Computed values

At the HSE06, corrected for spin-orbit coupling level, cubic barium metastannate in Pm-3m shows a calculated least direct gap of 2.99 eV. In the lab, it shows a smallest direct gap of 3.1 eV (cubic perovskite, single crystal, optical transmission).
According to DFT (PBEsol), PdAg in P-6m2 has a resistivity times mean free path, ρλ (in the basal plane) of 7.553 10⁻¹⁶ Ω m² and a resistivity times mean free path, ρλ (along c) of 12.75 10⁻¹⁶ Ω m².
According to r²SCAN+rVV10, the (10-14) surface of Bi2Te3-type In2Te3 in R-3m (ending in In over Te) has a tensile surface stress averaged over directions of -0.4 N/m.
At the r2SCAN meta-GGA level, ScHfNO2 in I212121 shows a formation energy of -3.06 eV per atom.
According to HSE06 hybrid DFT, the O_{F} defect in BaZnGaF7 in P21/c (4e site (0.02, 0.52, 0.73)) has a transition level above valence band (+1/0) of 0.94 eV, a transition level below conduction band (+1/0) of 6.46 eV, a transition level above valence band (0/-1) of 3.11 eV and a transition level below conduction band (0/-1) of 4.30 eV.
At the r2SCAN meta-GGA level, NbW6Al in R-3m shows an elastic constant C33 of 451.1 GPa, an elastic constant C44 of 98.98 GPa, a Poisson's ratio (Hill average) of 0.319, a longitudinal speed of sound in a polycrystal of 5.118 km/s, a transverse speed of sound in a polycrystal of 2.639 km/s and an elastic Debye temperature of 349.3 K.
According to r2SCAN meta-GGA, Cu2PtSn in Pmmn has a reflectance (450 nm) of 51 %, a reflectance (550 nm) of 51 %, a reflectance (633 nm) of 57 % and a reflectance (650 nm) of 58 %.
At the r²SCAN with HSE06 band edges level, the Bi_{Ta} defect in orthorhombic strontium bismuth tantalum oxide in Cmc21 (at the chemical potential limit most favorable to the defect) shows a formation energy with Fermi level at valence band top (charge 0) of 1.12 eV, a formation energy with Fermi level at valence band top (charge -1) of 3.55 eV and a formation energy with Fermi level at valence band top (charge -2) of 5.62 eV.
According to r2SCAN meta-GGA, Zn8Ga4TaSb3N16 in P-4 has a magnetic moment of 0.00 μB per atom.
According to r²SCAN + SOC, hole carriers in KNaTe in Pnma has a highest power factor over relaxation time (300 K) of 6.6 ×10¹⁰ W/(m K² s), a highest power factor over relaxation time (600 K) of 14 ×10¹⁰ W/(m K² s) and a highest power factor over relaxation time (900 K) of 18 ×10¹⁰ W/(m K² s).
At the r2SCAN meta-GGA level, Mg4PdIn in I4/mcm shows an interband ε2 (3 eV) of 6.0 and an interband ε2 (5 eV) of 2.7.
At the HSE06 hybrid DFT level, BaSr4Cu2N4 in P4/ncc shows a calculated least direct gap of 0.78 eV, a calculated band gap with spin-orbit coupling of 0.69 eV and a calculated least direct gap with spin-orbit coupling of 0.75 eV.